Q: What does PBEsol give for Hg$_3$Cu [Fm$\bar{3}$m, no. 225]?
A: The density of states N(E) averaged over approximately E$_F$ ± 0.2 eV is 0.335 states/eV per atom, the mean magnitude of the group velocity on the Fermi surface is 10.43 10⁵ m/s and the relative total energy (Pm$\bar{3}$m phase taken as zero) is 30.35 meV per atom.

Task: estimate the r2SCAN+U result for MoAgF$_6$ [P$\bar{1}$, no. 2].
Answer: mean atomic volume 16 Å³ per atom

Q: What does PBE give for alpha-berlinite (AlPO$_4$)?
A: The formation enthalpy is -2.6 eV per atom.
Experimentally, AlPO4 (P3121) has a formation enthalpy of -1733.4 kJ/mol (berlinite, 298.15 K).

Task: estimate the PBE0@PBE result for diamond cubic Si [Fd-3m].
Answer: calculated band gap 1.7 eV
Measurements on Si (Fd-3m) find a band gap of 1.1 eV (diamond cubic).

Task: estimate the PBEsol result for SnPbCdSe$_3$ [P3m1, no. 156] (on the lattice of MgPbSnSe3).
Answer: calculated band gap 0.0 eV

Q: What does vdW-DF-cx give for zinc-blende CdSe (-1.6% biaxial strain in the (001) plane)?
A: The mean atomic volume is 28 Å³ per atom.
When unstrained CdSe (P63mc) is measured, the volume is 28.05 Å³/atom (diffraction).

Q: What does PBE give for ScFe2Rh5 [P4/mmm]?
A: The net spin moment is 0.0 Bohr magnetons per atom.

Q: What does r2SCAN0 give for Be$_3$ZnKF$_9$ [P$\bar{6}$c2, no. 188]?
A: The mean atomic volume is 13 Å³ per atom.
When Be3ZnKF9 (P-6c2) is measured, the volume is 12.90 Å³/atom (diffraction).